Computed values

Task: estimate the r2SCAN meta-GGA result for Cr2 Rh8 Zn1 [C2/m, no. 12].
Answer: formation energy -0.13 eV/atom

Q: What does r2SCAN meta-GGA give for Cr4 In1 Mg1 Se8 [F-43m, no. 216] (T = 600 K) (remark: metallic, and in good metals electrons carry most of the heat; the lattice part leaves out scattering by electrons, so may be too high)?
A: The lattice thermal conductivity is 3.0 W/(m K), the isotopically pure lattice thermal conductivity is 3.1 W/(m K), the lattice thermal conductivity in 100 nm grains is 2.0 W/(m K), the lattice thermal diffusivity is 1.7 mm²/s, the isochoric heat capacity is 1.80 MJ/(m³ K) and the heat capacity weighted anharmonic linewidth percent of frequency is 2.6.

Task: estimate the r2SCAN with HSE06 band edges result for La_Sr in Ga1 Nb1 O6 Sr2 [I4/m, no. 87] (remark: further charges may be stable).
Answer: unpaired electrons (charge +1) 0.00 and unpaired electrons (charge 0) 1

Task: estimate the r2SCAN meta-GGA result for the (001) surface of NaHSeO4 [P21/c] (ending in Na over O).
Answer: tensile surface stress averaged over directions -0.1 N/m

Task: estimate the HSE06 hybrid DFT result for interstitial H in amorphous La2O3 (mean over sites) (remark: this method failed its lab check; a learned potential made the glass).
Answer: transition level above valence band (+1/0) 4.20 eV, transition level below conduction band (+1/0) 0.56 eV, transition level above valence band (0/-1) 2.32 eV, transition level below conduction band (0/-1) 2.44 eV, transition level above valence band (+1/-1) 3.26 eV and transition level below conduction band (+1/-1) 1.50 eV

Task: estimate the r2SCAN+rVV10 result for FrZnCmS3 [Cmcm, no. 63].
Answer: electron density of states mass 1.9 m_e, effective density of conduction states at 300 K 6.6e+19 per cm³, distance to the next conduction band of its spin 0.03 eV, hole mass 2.2 m_e, hole density of states mass 5.8 m_e and effective density of valence states at 300 K 3.5e+20 per cm³

Q: What does r2SCAN+rVV10 give for ordered In0.5Ga0.25Al0.25As [R3m, no. 160]?
A: The shear modulus is 35 GPa and the Young's modulus is 90 GPa.

Q: What does HSE06 hybrid DFT give for Be on In's site next to Cd on In's site in zinc-blende InP [F-43m]?
A: The binding energy (positive if they attract) (Be_In(-1) + Cd_In(-1) → Be_In–Cd_In(-2)) is -0.27 eV.

Q: What does r2SCAN meta-GGA give for As2 Au1 [Pa-3, no. 205]?
A: The calculated band gap is 0.00 eV.

Q: What does r2SCAN meta-GGA give for Ba1 Ga1 Zn1 [Cmce, no. 64]?
A: The plasma frequency is 3.56 eV, the rms Fermi velocity is 4.39 ×10⁵ m/s, the resistivity times mean free path is 19.5 ×10⁻¹⁶ Ω m², the lowest plasma frequency is 1.74 eV, the highest plasma frequency is 4.41 eV and the resistivity times mean free path along best axis is 14.0 ×10⁻¹⁶ Ω m².

Q: What does r2SCAN meta-GGA give for Ag6 Cd1 F12 [R-3, no. 148]?
A: The electrons per atom (filled shells, Ag 4d) is 9.5, the band centre from the Fermi level (filled shells, Ag 4d) is -2.24 eV, the electrons per atom (filled shells, Cd 4d) is 9.9, the band centre from the Fermi level (filled shells, Cd 4d) is -6.26 eV, the electrons per atom (filled shells, F 2p) is 5.7 and the band centre from the Fermi level (filled shells, F 2p) is -3.86 eV.

Q: What does HSE06 hybrid DFT give for the (100) surface of DyMn2O5 [Pbam] (ending in O over O and Dy, from the bulk band edges) (remark: 4f levels left out)?
A: The surface ionization energy is 6.50 eV.

Task: estimate the r2SCAN meta-GGA result for Cu1 Mg1 O7 V2 [Cc, no. 9].
Answer: net magnetic moment 0.00 μB/atom

Q: What does r2SCAN0 give for Bi2 Cl8 Hg3 S2 [C2/m, no. 12] (geometry optimized at the r²SCAN+rVV10 level)?
A: The calculated band gap is 4.99 eV.
Experimentally, it has a band gap of 3.26 eV (optical measurement).

Q: What does r2SCAN meta-GGA give for Mn2 Ni1 Pt9 [P-3m1, no. 164]?
A: The volume is 14.8 Å³/atom.

Task: estimate the r2SCAN+rVV10 with HSE06 band edges result for PbI2(0001) (P63mc) [4H polytype] grown on AlAs(110) (F-43m).
Answer: valence offset (film less substrate) -0.92 eV